Calculated properties

At the PBEsol+DMFT level, LiVPtZn (F-43m, cubic) shows an electronic heat capacity coefficient γ of 0.356 mJ/(mol K²). According to PBEsol+DMFT, HfTa2TiO8 (P2/m, monoclinic) (remark: doubtful: differences from other cells or methods may come from unequal k-meshes, smearings or other settings) has an electronic heat capacity coefficient γ of 38.71 mJ/(mol K²). According to PBEsol+DMFT, the (110) surface of Y2CoAg (P4/mmm) (9.5 Å film) has an electronic heat capacity coefficient γ of 8.564 mJ/(mol K²). According to PBEsol+DMFT, PtNi2Ga (I-4m2) has an electronic heat capacity coefficient γ of 15.180 mJ/(mol K²). At the PBEsol+DMFT level, PrVO3 (Pm-3m, cubic) shows an electronic heat capacity coefficient γ of 22.850 mJ/(mol K²). At the PBEsol+DMFT level, NaLaNiCuAs2 (P-6m2) (-1.6% biaxial strain in the (0001) plane) shows an electronic heat capacity coefficient γ of 4.728 mJ/(mol K²). When Ni3Sn (P63/mmc) is measured, the Sommerfeld coefficient is 9 mJ/(mol K²) (from the heat capacity, on a polycrystal). At the PBEsol+DMFT level, L12 Ni3Sn (Pm-3m) shows an electronic heat capacity coefficient γ of 9.144 mJ/(mol K²). At the PBEsol+DMFT level, GdPd3B (Pm-3m, cubic) shows an electronic heat capacity coefficient γ of 6.460 mJ/(mol K²). At the PBEsol+DMFT level, the (1 1 0) face of ZrTi2Fe3 (P4/mmm, tetragonal) (film 8.4 angstroms in thickness) shows an electronic heat capacity coefficient γ of 22.482 mJ/(mol K²). According to PBEsol+DMFT, ZrTiSn (P4/nmm, tetragonal) has an electronic heat capacity coefficient γ of 9.684 mJ/(mol K²). At the PBEsol+DMFT level, the (1 1 1) face of Sc2Ni6B (Fm-3m, cubic) (film 4.3 angstroms in thickness) shows an electronic heat capacity coefficient γ of 7.362 mJ/(mol K²). According to PBEsol+DMFT, CoCu6Al (P4/mmm, tetragonal) has an electronic heat capacity coefficient γ of 14.944 mJ/(mol K²). According to PBEsol+DMFT, Rh5Co (P4/mmm, tetragonal) has an electronic heat capacity coefficient γ of 36.576 mJ/(mol K²). As measured, Zr2Co (I4/mcm) has a Sommerfeld coefficient of 27.99 mJ/(mol K²) (at a low temperature, by calorimetry). At the PBEsol+DMFT level, Zr2Co (I4/mcm, tetragonal) shows an electronic heat capacity coefficient γ of 8.970 mJ/(mol K²). At the PBEsol+DMFT level, VGaO2 (R-3m, rhombohedral) shows an electronic heat capacity coefficient γ of 12.788 mJ/(mol K²). At the PBEsol+DMFT level, Ni8CuRhAl10 (I4/mmm, tetragonal) shows an electronic heat capacity coefficient γ of 20.32 mJ/(mol K²). At the PBEsol+DMFT level, Sc3Ni2Zn (P4/mmm, tetragonal) shows an electronic heat capacity coefficient γ of 11.268 mJ/(mol K²). At the PBEsol+DMFT level, PdIn (P6/mmm, hexagonal) shows an electronic heat capacity coefficient γ of 2.772 mJ/(mol K²). According to PBEsol+DMFT, YHfRuAg (P4mm, tetragonal) has an electronic heat capacity coefficient γ of 7.124 mJ/(mol K²). According to PBEsol+DMFT, PdAu5 (Cmmm, orthorhombic) (at the lattice parameters of NiAu5) has an electronic heat capacity coefficient γ of 4.326 mJ/(mol K²). According to PBEsol+DMFT, ScHf2Fe9 (R-3m, rhombohedral) (-3% uniaxial strain parallel to [0001]) has an electronic heat capacity coefficient γ of 156.4 mJ/(mol K²). According to PBEsol+DMFT, La2NiCuO6 (R-3, rhombohedral) has an electronic heat capacity coefficient γ of 17.95 mJ/(mol K²). At the PBEsol+DMFT level, PdPtBi2O8 (P2/m) (-0.5% biaxial strain in the (100) plane) (remark: doubtful: the cells may differ in a second way, such as a distortion that only some of them made, so their differences needn't come from the stated change) shows an electronic heat capacity coefficient γ of 11.34 mJ/(mol K²). At the PBEsol+DMFT level, TiPd2Co (P4/mmm, tetragonal) (at the lattice parameters of HfPd2Co) shows an electronic heat capacity coefficient γ of 39.124 mJ/(mol K²).